Simulation summary

At the DFT-HSE06 level, BaCaFSb in P4/nmm (on the lattice of BaCaAsF) (remark: without LO-TO splitting) shows a highest optical phonon frequency at Γ of 261 1/cm.

At the PET-OMat-S (machine-learned potential) level, SrMg₄Sc intermetallic in F4̄3m (+2.4% uniaxial strain along [110]) (remark: without LO-TO splitting) shows a highest optical phonon frequency at Γ of 305 1/cm.

At the DFT (LDA) level, the titanium molybdenum selenide TiMoSe₄ in P6̄m2 (remark: without LO-TO splitting) shows a highest optical phonon frequency at Γ of 334 1/cm.

According to DFT-PBEsol, Ta₃WCo₂ intermetallic in Fmm2 (+0.75% biaxial strain in the (001) plane) (remark: without LO-TO splitting) has a highest optical phonon frequency at Γ of 346 1/cm.

According to DFT-r2SCAN, CdBeS2 in Pmc21 (remark: without LO-TO splitting) has a highest optical phonon frequency at Γ of 570 1/cm.

According to HSE06+D3(BJ), Hf3Se2 in I4/mmm (+1.5% uniaxial strain along [110]) (remark: without LO-TO splitting) has a highest optical phonon frequency at Γ of 219 1/cm.

At the DFT-PBEsol level, Hf₅Mn₄Ga intermetallic in P4/mmm (remark: without LO-TO splitting) shows a highest optical phonon frequency at Γ of 218 1/cm.

According to MACE-MPA-0 (machine-learned potential), Re₅Ga intermetallic in Cmmm (on the lattice of Mn5Ga) (remark: doubtful: it relaxed to a cell whose proportions differ from the given one's by over 8%; without LO-TO splitting) has a highest optical phonon frequency at Γ of 351 1/cm.

At the DFT-HSE06 level, delafossite copper indium oxide (remark: without LO-TO splitting) shows a highest optical phonon frequency at Γ of 675 1/cm. Measurements on CuInO2 (R-3m) find a highest zone-centre phonon of 678 cm⁻¹ (3-layer polytype, powder, Raman).

At the DFT-PBEsol level, HgGa2Se2 in C2/m (remark: without LO-TO splitting) shows a highest optical phonon frequency at Γ of 305 1/cm.

According to DFT-HSE06, C₃GeSi₂SnTa in Cm (remark: without LO-TO splitting) has a highest optical phonon frequency at Γ of 788 1/cm.

At the HSE06+D3(BJ) level, C4O6 in P21/c (remark: without LO-TO splitting) shows a highest optical phonon frequency at Γ of 1965 1/cm.

At the DFT-PBEsol level, Al₄InNP₄ in Imm2 (remark: without LO-TO splitting) shows a highest optical phonon frequency at Γ of 502 1/cm.

According to SOGGA, the rubidium potassium chloride RbKCl₂ in Fm3̄m (remark: without LO-TO splitting) has a highest optical phonon frequency at Γ of 132 1/cm.

According to SevenNet-l3i5 (machine-learned potential), Cr₃Pt₄Cu intermetallic in P4/mmm (remark: not the ground state; without LO-TO splitting) has a highest optical phonon frequency at Γ of 303 1/cm.

At the DFT-r2SCAN level, alpha-zinc diphosphide (remark: without LO-TO splitting) shows a highest optical phonon frequency at Γ of 481 1/cm.